Crystal & Space group & System & Theory & Atomic volume [Å³ per atom] & expt. \\
\hline
Hf₃AsSe₂ & P-62m, no. 189 & - & r2SCAN+rVV10 & 19.3 & - \\
Cs2PoS2 & Cmc21 & - & r2SCAN+rVV10 & 35.2 & - \\
GaAl₃AsSb₃ & P3m1, no. 156 & - & SCAN & 27.8 & - \\
InAl₃AsSb₃ & R3m, no. 160 & - & r2SCAN+rVV10 & 28.9 & - \\
Cu₄Au₃Zn & Immm, no. 71 & - & r2SCAN & 14.1 & - \\
TlAcTe₂ & R-3m, no. 166 & - & r2SCAN+rVV10 & 39.7 & - \\
Nb3AsP6O24 & R3 & - & r2SCAN & 14.2 & - \\
CuNiSb₂ & P-3m1, no. 164 & - & r2SCAN & 18.2 & volume 18.26 Å³/atom (diffraction) \\
CaBi₂S₄ & R-3m, no. 166 & - & r2SCAN+rVV10 & 25.4 & - \\
FeCo₃Ni₃ & P6₃/m, no. 176 & (0001) biaxial strain, ε = -1.2% & PBEsol & 10.3 & - \\
ZrNb₂C₂ & R3m, no. 160 & - & r2SCAN & 13.8 & - \\
CaNiO & P4₂/mmc, no. 131 & - & HSE06 & 14.6 & - \\